Be has no positive first electron affinity: its atomic anion is unbound. Rn has no positive first electron affinity: its atomic anion is unbound. Tables give the first electron affinity of Li as 0.62 eV. The measured first electron affinity of Pt is 2.13 eV. The first electron affinity of Pd is 0.56 eV. What is the first electron affinity of Ti? It is 0.076 eV.